Computed values

We ran r2SCAN meta-GGA on tetragonal Ta<sub>2</sub>NbAl<sub>2</sub> in No. 127 and found that its real part of the relative permittivity at 633 nm is 4.6 and its ε<sub>2</sub> at 633 nm is 18.
When TlMo6O17 in P-3m1 is calculated with r2SCAN meta-GGA, the optical transmission window width above the lowest-energy plasmon is 1.61 eV, the spectral bandwidth of optical hyperbolicity is 0.64 eV, the CIE 1976 a,b chroma is 53, the color coordinate L* is 38.7, the color coordinate a* is 53 and the b* color value (+ yellow, − blue) is 1.
When rhombohedral RbNaTlSb in No. 160 is calculated with r²SCAN+rVV10, the Sb quadrupolar coupling magnitude is 66.1 MHz and the frequency of the uppermost Sb NQR line is 19.8 MHz.
When glassy Te<sub>0.58</sub>Ge<sub>0.31</sub>Sb<sub>0.11</sub> is calculated with r²SCAN with HSE06's shift (remark: a learned potential made the glass; this method failed a lab check: Tauc gap, between like materials), the theoretical E<sub>Tauc</sub> is 0.477 eV.
When electrons in CaB2C2 in I4/mcm is calculated with HSE06+SOC, the Seebeck coefficient at 900 K and a carrier concentration of 1e+18 cm⁻³ is -491 μV/K, the Seebeck coefficient at 900 K and a carrier concentration of 1e+19 cm⁻³ is -448 μV/K, the Seebeck coefficient at 900 K and a carrier concentration of 1e+20 cm⁻³ is -258 μV/K and the Seebeck coefficient at 900 K and a carrier concentration of 1e+21 cm⁻³ is -108 μV/K.
We ran r²SCAN+rVV10 on orthorhombic Ba<sub>2</sub>SnSb<sub>2</sub> in No. 36 and found that its root-mean-square displacement of barium atoms along a at 298 K is 0.124 angstrom, its rms displacement u<sub>rms</sub> of Ba along [010] at T = 298 K is 0.126 angstrom, its rms thermal displacement of Ba atoms parallel to c at 298 K is 0.124 angstrom, its root-mean-square displacement of tin atoms along a at 298 K is 0.115 angstrom, its rms displacement u<sub>rms</sub> of Sn along [010] at T = 298 K is 0.124 angstrom and its rms thermal displacement of Sn atoms parallel to c at 298 K is 0.126 angstrom.
We ran r²SCAN+rVV10 on NbGa<sub>3</sub> (101) [I4/mmm] grown on La<sub>2</sub>SiO<sub>5</sub> (10-1) [P2<sub>1</sub>/c] and found that its shortest nearest-neighbor distance across the interface is 2.00 angstrom and its dipole potential step across the interface is 1.31 eV.
We ran r²SCAN+rVV10 on monoclinic C<sub>9</sub>H<sub>13</sub>N<sub>3</sub>OSSn in No. 4 and found that its m<sub>h</sub>* (∥ b) is 2.1 m_0 and its hole mass 5° off [101] is 28 m_0.
When orthorhombic MnFeRu<sub>2</sub> in No. 44 is calculated with r2SCAN meta-GGA, the (ρλ)_max (worst transport axis) is 18.4 ×10⁻¹⁶ Ω m².
We ran r²SCAN+rVV10 shifted to the HSE06 gap on Fr2EuH4 in I4/mmm and found that its long-wavelength index of refraction is 1.94, its high-frequency dielectric constant ε<sub>∞</sub> is 3.78, its refractive index at a wavelength of 589 nm is 1.87, its Δn (long-wavelength limit) is 0.087, its birefringence at 589 nm is 0.305 and its absorption threshold for vertical transitions at α = 1 μm⁻¹ is 1.84 eV.
When Al2In2PAsSb2 in Fmm2 (+1% uniaxial strain along [100]) is calculated with HSE06 hybrid DFT (remark: without LO-TO splitting), the highest phonon wavenumber at q = 0 (without LO–TO splitting) is 359 cm-1.
When rhombohedral Ca<sub>3</sub>N<sub>2</sub> in No. 167 is calculated with r²SCAN+SOC (remark: The undoped crystal's own electrons and holes change the coefficient by 10 μV/K or more up to 10¹⁸ per cm³ at 900 K, and the second set's often at heavier doping and lower temperature too. Those values hang on the gap, and on giving electrons and holes the same relaxation time. r2SCAN usually makes a gap too narrow. HSE06 gives these bands a gap of 1.72 eV), the intrinsic Seebeck coefficient along the a axis at 900 K is -523 μV/K and the c-axis Seebeck coefficient α<sub>c</sub> (undoped, T = 900 K) is -564 μV/K.
When γ-K<sub>5</sub>YbMo<sub>4</sub>O<sub>16</sub> is calculated with HSE06 hybrid DFT, the theoretical E<sub>g</sub>^dir is 4.67 eV.
When triclinic Ag<sub>3</sub>Cd<sub>3</sub>Ga<sub>11</sub>Te<sub>20</sub> in No. 1 is calculated with r²SCAN+rVV10, the atomic volume is 31 Å³/atom.
When CdSiN2 in Pna21 is calculated with AMSET without the carriers' screening of phonons (r²SCAN's bands fitted to HSE06's, with spin-orbit coupling), the AMSET-calculated electron mobility μ<sub>e</sub> at 900 K is 22 cm²/Vs, the maximum n-type power factor at 900 K (AMSET) is 3.9 μW/(cm K²), the Seebeck coefficient calculated with AMSET at 900 K and an electron concentration of 10¹⁹ cm⁻³ is -285 μV/K, the peak dimensionless figure of merit for electron carriers at 900 K with an assumed phonon thermal conductivity κ<sub>ph</sub> is 0.27, the AMSET electron mobility along the second-best axis at 900 K is 22 cm²/Vs and the electron POP scattering rate at 900 K (undoped crystal) is 205.4 per ps.
We ran r2SCAN meta-GGA on triclinic Zr<sub>6</sub>AgO in No. 2 and found that its unscreened Drude plasma energy is 2.50 eV, its minimum principal-axis bare plasma energy ħω_p,min is 2.09 eV, its lowest plasmon frequency is 15.15 eV, its plasmonic quality factor −ε<sub>1</sub>/ε<sub>2</sub> at 633 nm is 0.02, its total solar absorptance of an opaque surface is 42 % and its visible transmittance T<sub>vis</sub> at a film thickness of 10 nm is 22 %.
We ran r²SCAN+rVV10 with HSE06 band edges on P63/mmc La(0001) on R-3 ScCl3(0001) (remark: this method failed a lab check: a barrier's change between two metals on one substrate) and found that its barrier height Φ<sub>Bn</sub> is 0.701 eV and its barrier height Φ<sub>Bp</sub> is 4.45 eV.
We ran r²SCAN+D3 on glassy Te<sub>0.79</sub>Ge<sub>0.11</sub>Si<sub>0.1</sub> (remark: a learned potential made the glass) and found that its theoretical gap without tail states is 1.032 eV.
When trigonal SrPdCr<sub>2</sub>O<sub>8</sub> in No. 147 is calculated with r2SCAN meta-GGA, the theoretical direct-gap volume deformation potential a<sub>V</sub> is 4.77 eV, the volume dependence of the magnetic moment, ∂ln m/∂ln V is 0.10 and the modulus of hydrostatic compression is 10.6 GPa.
We ran r²SCAN+rVV10 on Ag12Zn12In11NbSe36 in Cm and found that its shear modulus μ is 17 GPa and its Young's modulus is 45 GPa.
We ran r²SCAN+rVV10 on the (001) surface of NaAu(CN3S2)2·3H2O in P-1 (ending in H over O) and found that its shift of the outer H atoms toward the vacuum, relative to the slab midplane is 0.02 angstrom.
We ran r²SCAN+rVV10 shifted to the HSE06 gap on rhombohedral V<sub>2</sub>Mo<sub>2</sub>O<sub>11</sub> in No. 166 and found that its theoretical absorption threshold measured from the band-gap energy is 0.20 eV, its absorption threshold for vertical transitions at α = 10 μm⁻¹ is 2.10 eV, its 589 nm absorption coefficient due to k-conserving transitions is 11 per μm and its ideal solar cell efficiency for a 0.5 μm thick absorber with direct absorption only is 21.0 %.
We ran r²SCAN with HSE06 band edges on a phosphorus-site vacancy (V<sub>P</sub>) in 2-MnP<sub>4</sub> in No. 2 (2i position, fractional coordinates 0.3, 0.65, 0.42) (remark: further charges may be stable) and found that its unpaired-spin count for q = 0 is 1, its unpaired-spin count for q = -2 is 1 and its unpaired-spin count for q = -3 is 2.
When triclinic Sr<sub>4</sub>CuMn<sub>2</sub>O<sub>9</sub> in No. 1 is calculated with r²SCAN+U, the nearest-neighbour Mn–O distance is 1.80 angstrom, the nearest-neighbour Cu–O distance is 1.96 angstrom and the nearest-neighbour Sr–O distance is 2.40 angstrom.
We ran SevenNet-l3i5 (machine-learned potential) on Ba3SrZr2S4Te4 in Amm2 and found that its atomic volume is 31 Å³/atom.
We ran r2SCAN meta-GGA on G-phase MnAl<sub>12</sub> and found that its mean Mn on-site force constant is 162 N/m and its mean Al on-site force constant is 102 N/m.
When Bi2CuNbO6 in P21/c is calculated with r2SCAN meta-GGA, the nearest-neighbour Cu–O distance is 1.90 angstrom, the nearest-neighbour Nb–O distance is 1.96 angstrom and the nearest-neighbour Bi–O distance is 2.11 angstrom.
We ran r2SCAN meta-GGA on Na3PtH4 in Cmcm and found that its bandwidth of hyperbolic dispersion is 2.20 eV and its average imaginary part of the interband relative permittivity (800–2500 nm) is 2.4.
When LaScO3 (Pnma) is measured, the refractive index is 2.11 (film, ellipsometry at 400 nm). When rhombohedral LaScO<sub>3</sub> in No. 167 is calculated with r²SCAN shifted to the HSE06 gap, the long-wavelength index of refraction is 2.06, the high-frequency dielectric constant ε<sub>∞</sub> is 4.25, the refractive index at a wavelength of 589 nm is 2.10, the Δn (long-wavelength limit) is 0.083, the birefringence at 589 nm is 0.087 and the Abbe coefficient is 40.
When Se on Sb's site in SbAs3Se6 in P21/m (in the growth that favours it most) is calculated with r²SCAN+rVV10 with HSE06 band edges, the defect formation energy at mid-gap is 0.41 eV.
When tetragonal Ba<sub>2</sub>LaPt<sub>4</sub>Sn<sub>3</sub> in No. 115 is calculated with r2SCAN meta-GGA, the CIELAB lightness L* is 72, the CIELAB a* is 2, the CIELAB b* is 9 and the chroma (C*<sub>ab</sub>) is 9.
When holes in anti-La2O3-type Mg<sub>3</sub>Sb<sub>2</sub> is calculated with HSE06+SOC, the Seebeck coefficient at 600 K and a carrier concentration of 1e+18 cm⁻³ is 327 μV/K, the Seebeck coefficient at 600 K and a carrier concentration of 1e+19 cm⁻³ is 274 μV/K and the Seebeck coefficient at 600 K and a carrier concentration of 1e+20 cm⁻³ is 113 μV/K.